DFT results

Q: What does DFT (r2SCAN) give for Ca3P4 [Fdd2] (remark: without LO-TO splitting)?
A: The ω_max(Γ) is 423 cm^-1.

Q: What does DFT (r2SCAN) give for B2 LuAu?
A: The elastic modulus c11 is 152 GPa, the elastic modulus c12 is 84.7 GPa and the elastic modulus c44 is 46.8 GPa.

Task: estimate the DFT (r2SCAN) result for orthorhombic CaY3Pt2 [#26].
Answer: calculated electronic band gap 0.0 eV

Task: estimate the HISS result for the (100) surface of orthorhombic VRh2Pt [#40] (film thickness 8.6 Å).
Answer: calculated electronic band gap 0.0 eV

Task: estimate the DFT (r2SCAN) result for monoclinic Lu2Si2O7 [#14].
Answer: root-mean-square displacement of Lu along one axis at 0 K 0.030 Å, root-mean-square displacement of Si along one axis at 0 K 0.039 Å and root-mean-square displacement of O along one axis at 0 K 0.056 Å

Q: What does DFT (r2SCAN) give for monoclinic CdSiAsP [#9] (remark: signs depend on the cell's orientation)?
A: The ionic contribution to the Pockels coefficient r13 is 0.08 pm/V, the ionic contribution to the Pockels coefficient r23 is -0.06 pm/V, the ionic contribution to the Pockels coefficient r51 is -0.08 pm/V, the ionic contribution to the Pockels coefficient r42 is 0.09 pm/V, the ionic contribution to the Pockels coefficient r11 is -0.08 pm/V and the ionic contribution to the Pockels coefficient r31 is 0.02 pm/V.

Task: estimate the HSE06 + spin-orbit coupling result for an In0.0625Ga0.9375As0.6875P0.3125/In0.5Al0.4375Ga0.0625As0.9375P0.0625 heterostructure, (001) orientation, at the in-plane lattice constant of GaAs.
Answer: electron barrier from In0.0625Ga0.9375As0.6875P0.3125 into In0.5Al0.4375Ga0.0625As0.9375P0.0625 -0.0138 eV, hole barrier from In0.0625Ga0.9375As0.6875P0.3125 into In0.5Al0.4375Ga0.0625As0.9375P0.0625 0.00164 eV, calculated band gap Eg of In0.0625Ga0.9375As0.6875P0.3125 1.47 eV and calculated band gap Eg of In0.5Al0.4375Ga0.0625As0.9375P0.0625 1.46 eV

Q: What does r²SCAN+rVV10 give for hexagonal Tl3AgI5 [#190]?
A: The effective mass of holes in the a–b plane is 1.6 m_0 and the mh* along c is 1.0 m_0.

Q: What does DFT (r2SCAN) give for cubic Zr3NiAl2C [#227]?
A: The nearest-neighbour bond length d(Zr–C) is 2.30 Å and the nearest-neighbour bond length d(Ni–Al) is 2.59 Å.

Task: estimate the DFT (r2SCAN) result for the (100) surface of tetragonal Rb2NiBr5 [#107] (film thickness 7.4 Å).
Answer: CBM depth below vacuum 5.8 eV

Task: estimate the SevenNet-l3i5 (machine-learned potential) result for rocksalt ZrN [#225].
Answer: cell volume per atom 12 A^3/atom
Experimentally, it has a volume of 11.99 Å³/atom (diffraction).

Task: estimate the hybrid DFT (HSE06) result for orthorhombic LiCaBi [#62].
Answer: unit-cell parameter a 7.791 Å, b-axis lattice constant 4.716 Å, unit cell dimension c 8.485 Å, ρ_calc 5.455 g/cc, mean nearest-neighbour distance 2.982 Å and shortest interatomic distance 2.843 Å
Measurements on it find a = 7.729, b = 4.713, c = 8.422 Å (on the paper's own axes).